Computed values

CaZn2 in Imma, orthorhombic was studied in LAK, where its E_form equals -0.3 eV atom⁻¹. Experiment gives CaZn2 (Imma) a formation enthalpy of -22.5 kcal/mol (298 K).

F5LiNaRh in C2/c, monoclinic was studied in r²SCAN, where its volume equals 12 Å3/atom.

Within r2SCAN+rVV10, BiCdISe2 in C2/m, monoclinic (remark: without LO-TO splitting) is found to have a maximum zone-center phonon frequency (no LO-TO splitting) of 193 1/cm.

A Sr substitutional on In in bixbyite indium sesquioxide in Ia-3, cubic (site 8a at 0 0 0) was studied in HSE, where its emission linewidth at 300 K for electron capture by the 0 charge state equals 0.63 eV.

NBT (NaBiTi2O6) in C2/c, monoclinic was studied in MACE-MPA-0 (machine-learned potential), where its volume equals 16 Å3/atom.

PuS6Sc3 in P2_1/m, monoclinic was studied in r2SCAN shifted to the HSE06 gap, where its calculated absorption onset energy minus bandgap equals 0.00 eV, its E_onset (direct absorption, α = 10/μm) equals 2.87 eV, its absorption coefficient at 589 nm from direct transitions equals 4.2 per μm and its maximum theoretical PV efficiency for a 0.5-micrometer-thick absorber (direct absorption only) equals 32.1 %.

Within r²SCAN, Eu2PdSi3 in P6/mmm, hexagonal is found to have an rms vibrational amplitude of europium in the c direction at 298 K of 0.082 Å, a root-mean-square displacement of europium perpendicular to the c axis at 298 K of 0.086 Å, an rms vibrational amplitude of palladium in the c direction at 298 K of 0.099 Å, a root-mean-square displacement of palladium perpendicular to the c axis at 298 K of 0.073 Å, an rms vibrational amplitude of silicon in the c direction at 298 K of 0.105 Å and a root-mean-square displacement of silicon perpendicular to the c axis at 298 K of 0.072 Å.

Within GGA-PBEsol, CsMgSe3Y in Cmcm, orthorhombic is found to have an electron band mass of 0.55 mₑ.

GeLaSb in Cmcm, orthorhombic was studied in r2SCAN+rVV10, where its magnitude of the Ge quadrupole coupling constant equals 47.3 MHz, its highest nuclear quadrupole resonance frequency of germanium equals 7.86 MHz, its zz component of the Sb electric-field-gradient tensor in its principal axis system equals -40.0 ×10²¹ V/m², its (Vxx − Vyy)/Vzz at the Sb site equals 0.15, its magnitude of the Sb quadrupole coupling constant equals 525 MHz and its highest nuclear quadrupole resonance frequency of antimony equals 157 MHz.

AuO6PdTe in C2/c, monoclinic was studied in r²SCAN (remark: without LO-TO splitting), where its maximum zone-center phonon frequency (no LO-TO splitting) equals 667 1/cm.

Ga4Mn in Im-3m, cubic was studied in r2SCAN+DMFT at 600 K with a fixed double counting, paramagnetic, where its charge gap of the paramagnetic DMFT solution equals 0.0 eV, its largest unscreened (instantaneous) local moment along one axis within DMFT equals 1.99 Bohr magnetons and its maximum single-axis long-lived local moment of the paramagnetic phase from DMFT equals 0.62 Bohr magnetons. Experimentally, it has a band gap of 0 eV (a metal, no gap).

Mg2ZnSe2S in Cmc21 was studied in r²SCAN (remark: signs depend on the cell's orientation), where its electronic contribution to the Pockels coefficient r42 equals -0.42 pm/V, its electronic contribution to the Pockels coefficient r23 equals -0.43 pm/V, its electronic contribution to the Pockels coefficient r13 equals -0.40 pm/V, its electronic contribution to the Pockels coefficient r51 equals -0.39 pm/V and its electronic contribution to the Pockels coefficient r33 equals 0.79 pm/V.